PBEsol+U predicts that T-lanthanum copper oxide (I4/mmm) (remark: without LO-TO splitting) has a highest phonon wavenumber at q = 0 (without LO–TO splitting) of 703 1/cm. As measured, La2CuO4 (Cmce) has a highest zone-centre phonon of 684 cm⁻¹ (10 K, infrared reflectance with Kramers-Kronig analysis).
r2SCAN meta-GGA gives Ge2Li3Sc3Sn (P-62m) a real part of the dielectric function at 633 nm of 6.5 and an ε″(633 nm) of 21.